Simulation summary

[r2SCAN meta-GGA] Mg4Ti2C [P-3m1], no spin: mass per unit volume = 2.67 g/cc, cohesion energy = 3.73 eV/atom, density of states at the Fermi level = 0.429 per eV per atom
[r2SCAN meta-GGA] LiScAg2 [Fm-3m, #225]: magnetic moment per atom = 0.00 μB per atom
[HSE06 hybrid DFT] LaCu2BiO2Se2 [P4mm, #99]: lowest zone-centre optic mode frequency (negative when imaginary) = 40.18 cm-1
[r2SCAN meta-GGA] ScPd5S(100) slab [P4/mmm, #123], half a layer of ScPd2 termination above Pd3S: direction-averaged surface stress (tensile positive) = 1.2 N/m
[r2SCAN+rVV10] C10H10ClN3O2S [Cc, #9]: mh* (4° from a) = 3.3 m0, hole effective mass at 4° from the normal to the ab plane = 9.3 m0, hole eff. mass (b direction) = 11 m0
[r2SCAN meta-GGA] CaPt2Al2 [I4/mmm, #139]: volume = 18.7 Å^3/atom
[r2SCAN meta-GGA] Ni2IrSn4 [R-3m, #166]: volume = 18.9 Å^3/atom
[optB88-vdW] tricalcium tungstate (Ca3WO6) [P21/c, #14]: calculated energy band gap = 3.18 eV; vs measured: band gap 3.6 eV (powder, diffuse reflectance)
[rVV10] La4Se3OAt4 [Cm, #8]: lowest zone-centre optic mode frequency (negative when imaginary) = -83.62 cm-1
[r2SCAN meta-GGA] Ag2ZnGeS4 [Pmn21]: largest linear electro-optic coefficient = 3.83 pm/V, maximum n³r = 64.3 pm/V, max. EO figure of merit n³r/εr (εr parallel to the field) = 6.98 pm/V
[r2SCAN+rVV10 shifted to the HSE06 gap] C12H8Br2N4Ni [Pnnm]: refractive index along the a axis at 589 nm = 1.96, n (E ∥ b, λ = 589 nm) = 2.04, real part of the refractive index for E ∥ c at 589 nm = 1.65
[DFT (PBEsol)] pseudowollastonite-type strontium metasilicate, -0.5% biaxial strain parallel to (010): volume = 14.7 Å^3/atom; vs measured: unstrained SrSiO3 (C2/c): volume 14.87 Å³/atom (293 K, diffraction)